Computed values

Q: What does a Pourbaix diagram (r²SCAN, with tabulated energies of ions and oxides) give for Na4Ag4GaAl7O16 in P1 (pH: 7)?
A: The driving force to decompose in water at pH 7 and 1.23 V is 0.19 eV per atom and the share of its atoms other than O and H that dissolve or leave as gas at pH 7 and 1.23 V is 50 %.

Q: What does a Pourbaix diagram (r²SCAN, with tabulated energies of ions and oxides) give for MgTi2O4 in R3m (pH: 7)?
A: The driving force to decompose in water at pH 7 and 1.23 V is 0.64 eV per atom, the share of its atoms other than O and H that dissolve or leave as gas at pH 7 and 1.23 V is 33 % and the volume of the solids with oxygen that it turns into at pH 7 and 1.23 V, over its own is 0.8.

Q: What does a Pourbaix diagram (r²SCAN+U, with tabulated energies of ions and oxides) give for orthorhombic MoO3Y in Pnma (pH: 7)?
A: The driving force to decompose in water at pH 7 and 1.23 V is 0.69 eV per atom, the share of its atoms other than O and H that dissolve or leave as gas at pH 7 and 1.23 V is 100 % and the volume of the solids with oxygen that it turns into at pH 7 and 1.23 V, over its own is 0.0.